{"formula": "Zr6Zn23C", "sg": "Fm-3m", "xc": "r2SCAN", "compression modulus [GPa]": 117}
{"formula": "alpha-VAgO₃", "sg": "C2/c", "xc": "r2SCAN", "compression modulus [GPa]": 42}
{"formula": "Sn₂IrCa", "sg": "Cmcm", "xc": "r2SCAN", "compression modulus [GPa]": 85}
{"formula": "Mo₂O₅", "sg": "P1̄", "xc": "r2SCAN+U", "compression modulus [GPa]": 39}
{"formula": "TlCuPTeSe2", "sg": "P21/c", "xc": "r2SCAN", "compression modulus [GPa]": 20}
{"formula": "Ba2SrAg3Bi4", "sg": "P-4m2", "xc": "r2SCAN+rVV10", "compression modulus [GPa]": 44}
{"formula": "Au₄Pd₄Ti", "sg": "I4/mmm", "xc": "r2SCAN", "compression modulus [GPa]": 170}
{"formula": "A-site-ordered perovskite Mn₄Cu₃CaO₁₂", "xc": "r2SCAN+U", "compression modulus [GPa]": 220}
{"formula": "Sb₂S₂Se", "sg": "R3̄m", "xc": "rev-vdW-DF2", "compression modulus [GPa]": 37}
{"formula": "orthorhombic AlYO₃", "xc": "rev-vdW-DF2", "compression modulus [GPa]": 198, "observed": "bulk modulus = 192 GPa (isothermal equation of state from diffraction to 8.8 GPa)"}
{"formula": "In3Te4Br", "sg": "Cc", "xc": "r2SCAN+rVV10", "compression modulus [GPa]": 20}
{"formula": "GaZnBa", "sg": "Imm2", "xc": "r2SCAN+rVV10", "compression modulus [GPa]": 32}
{"formula": "Ca3Mg2Al9", "sg": "Immm", "xc": "r2SCAN", "compression modulus [GPa]": 56}
{"formula": "Hf2ZnCd", "sg": "P4/mmm", "xc": "PET-MAD-S 1.6 (machine-learned potential)", "remark": "doubtful: it relaxed to a cell whose proportions differ from the given one's by over 8%", "compression modulus [GPa]": 102}
{"formula": "ZrSc₅", "sg": "Amm2", "xc": "r2SCAN", "compression modulus [GPa]": 62}
{"formula": "NiCoMn₆", "sg": "P4/mmm", "xc": "r2SCAN", "compression modulus [GPa]": 116}
{"formula": "MoCr8", "sg": "I4/mmm", "xc": "r2SCAN", "compression modulus [GPa]": 117}
{"formula": "TiAg₂BaS₄", "sg": "I222", "xc": "r2SCAN", "compression modulus [GPa]": 41}
{"formula": "Zn₃Pd₂Zr₂", "sg": "C2/m", "xc": "r2SCAN", "compression modulus [GPa]": 135}
{"formula": "HoRh6Ge4", "sg": "P-6m2", "xc": "r2SCAN", "compression modulus [GPa]": 199}
{"formula": "V₂In₂O₇", "sg": "C2/m", "xc": "r2SCAN+rVV10", "compression modulus [GPa]": 151}
{"formula": "RbK2P", "sg": "Fm-3m", "xc": "LDA", "compression modulus [GPa]": 20}
{"formula": "Rh₅Sc₃Si₂", "sg": "P4/mbm", "xc": "r2SCAN", "compression modulus [GPa]": 170}
{"formula": "In₃Gd₅O", "sg": "I4/mcm", "xc": "r2SCAN", "compression modulus [GPa]": 59}
{"formula": "Ti₂N", "sg": "Cmcm", "xc": "MACE-MPA-0 (machine-learned potential)", "compression modulus [GPa]": 177}
{"formula": "Ga₃AuSr₃Ge₂", "sg": "P6̄2m", "xc": "r2SCAN", "compression modulus [GPa]": 54}
{"formula": "Sr₂SeI₂", "sg": "P3̄m1", "xc": "rVV10", "compression modulus [GPa]": 21}
{"formula": "SrZn2Al2", "sg": "I4/mmm", "xc": "r2SCAN", "compression modulus [GPa]": 57}
{"formula": "chalcopyrite ZnSiP₂", "xc": "r2SCAN", "compression modulus [GPa]": 94, "observed": "bulk modulus = 97.5 GPa (powder)"}
{"formula": "Cu₄CaBa₂O₈", "sg": "Cmmm", "xc": "r2SCAN", "compression modulus [GPa]": 108}
{"formula": "MnNaCs₂F₆", "sg": "C2/m", "xc": "r2SCAN+U", "compression modulus [GPa]": 38}
{"formula": "A15 V₃Ge", "sg": "Pm3̄n", "xc": "r2SCAN+D4", "compression modulus [GPa]": 200, "observed": "bulk modulus = 176.7 GPa (A15, 4 K, adiabatic)"}